First-principles data

Within r2SCAN with HSE06 band edges, the V_{F} defect in rhombohedral yttrium oxyfluoride (defect formation energy minimized over growth conditions) (remark: further charges may be stable) is found to have an energy of formation for net charge +1 with the electron chemical potential at the VBM of -4.70 eV and an energy of formation for net charge -1 with the electron chemical potential at the VBM of 6.13 eV. Mn4Rh4CuIr3Si4 in P-43m was studied in MACE-MPA-0 (machine-learned potential), where its lowest zone-center optical phonon frequency (negative if imaginary) equals 56.51 cm-1. Within hybrid DFT (HSE06), La3GeI3 in I4_132 is found to have a theoretical band gap of 0.0 eV. Co on Sc's site in Cu2ScGaO4 in P-3m1 was studied in r2SCAN with HSE06 band edges, where its (0/1-) level relative to the valence band maximum equals 1.65 eV and its (0/1-) level's depth below the conduction band minimum equals 0.87 eV. Within DFT (r2SCAN), TiTaMo in C2/m is found to have an imaginary part of the interband dielectric function at 3 eV of 22 and an imaginary part of the interband dielectric function at 5 eV of 15. Within DFT (r2SCAN), ScAm6O12 in R-3 is found to have a total DOS at the Fermi energy calculated with SOC of 0.64 per eV per atom. Within r2SCAN+D3, a-As24Te76 (at.%) (remark: a learned potential made the glass) is found to have a theoretical electronic band gap ignoring tail states of 0.88 eV. As measured, Ni2TiSn (Fm-3m) has a formation enthalpy of -187 kJ/mol, or -0.485 eV/atom (298 K, direct reaction calorimetry). Ni2TiSn in Fm-3m was studied in optB88-vdW, where its ΔH_f equals -0.4 eV per atom. Within SevenNet-0 (machine-learned potential), Co5PtCu in I4mm is found to have an isotropic shear modulus μ (Hill approximation) of 58.09 GPa, an isotropic Young's modulus in the Voigt–Reuss–Hill (VRH) scheme of 159.3 GPa, a C11 of 339.6 GPa, a C12 of 145.6 GPa, a C13 of 172.9 GPa and a C33 of 224.3 GPa. BaAg2GeSe3S in P1 was studied in HSE06 with spin–orbit coupling, where its relaxation-time-normalized electrical conductivity of the undoped crystal at 600 K equals 5.9e-05 ×10¹⁸ per Ω m s and its relaxation-time-normalized electrical conductivity of the undoped crystal at 900 K equals 0.0042 ×10¹⁸ per Ω m s. RbCe2Br8 in P-1 was studied in r2SCAN+U, where its net spin moment equals 0.1 μ_B/atom. Within HISS, TaRuNi4 in F-43m is found to have a theoretical band gap of 0.0 eV.